{"formula": "HgPb4Se5", "sg": "R-3m", "xc": "GFN1-xTB (tight binding)", "mean atomic volume [Å^3/atom]": 25}
{"formula": "half-Heusler HfPdSn", "xc": "r²SCAN", "mean atomic volume [Å^3/atom]": 21, "measured": "volume 20.83 Å³/atom (diffraction)"}
{"formula": "HfNb3CN3", "sg": "P3m1", "xc": "r2SCAN+SOC", "mean atomic volume [Å^3/atom]": 11}
{"formula": "PbBi2CdO6", "sg": "R3", "xc": "r²SCAN", "mean atomic volume [Å^3/atom]": 15}
{"formula": "TiMo3", "sg": "Fm-3m", "xc": "r²SCAN", "mean atomic volume [Å^3/atom]": 16}
{"formula": "Ni4TaNb3Sb4O24", "sg": "P2", "xc": "r2SCAN+U", "mean atomic volume [Å^3/atom]": 11}
{"formula": "Mg2SnPbPAs3", "sg": "P1", "xc": "r2SCAN+rVV10", "mean atomic volume [Å^3/atom]": 27}
{"formula": "Ta2MoOs", "sg": "Fm-3m", "case": "(111) biaxial strain, ε = +4.5%", "xc": "r²SCAN", "mean atomic volume [Å^3/atom]": 17}